{"compound": "cubic Pd-Cu-Sn compound PdCuSn2", "space_group": "Fm-3m", "method": "r2SCAN", "computed band gap [eV]": 0.00}
{"compound": "3R-ZrCl2", "space_group": "R3m", "method": "B3LYP", "remark": "it relaxed far from the starting structure", "volume [Å³/atom]": 33.4, "experimental value": "volume 21.33 Å³/atom (diffraction)"}
{"compound": "monoclinic potassium technetium bromide KTcBr3", "space_group": "C2/m", "method": "r²SCAN+rVV10", "mean Bader basin volume (K) [Å³]": 21.4, "mean Bader basin volume (Tc) [Å³]": 17.4, "mean Bader basin volume (Br) [Å³]": 36.5}
{"compound": "hexagonal scandium hafnium iron arsenide Sc3Hf3FeAs2", "space_group": "P-62m", "method": "r2SCAN", "plasma frequency [eV]": 2.32, "rms Fermi velocity [×10⁵ m/s]": 2.64, "resistivity times mean free path [×10⁻¹⁶ Ω m²]": 25.4, "lowest plasma frequency [eV]": 1.70, "highest plasma frequency [eV]": 3.22, "resistivity times mean free path along best axis [×10⁻¹⁶ Ω m²]": 13.9}
{"compound": "orthorhombic Mn2OCl2", "space_group": "Fddd", "method": "r²SCAN+U", "formation energy [eV/atom]": -1.71}
{"compound": "rhombohedral Ti-Mo-Co-Ni compound Ti2MoCo6Ni3", "space_group": "R3m", "method": "r2SCAN", "electrons per atom (filled shells, Ni 3d)": 8.8, "band centre from the Fermi level (filled shells, Ni 3d) [eV]": -2.34}
{"compound": "FeGa3", "space_group": "P42/mnm", "method": "r²SCAN0", "computed band gap [eV]": 1.74}
{"compound": "hexagonal gadolinium manganese aluminum sulfide Gd3MnAlS7", "space_group": "P63", "method": "r2SCAN", "electron mass (along c) [m_e]": 2.1}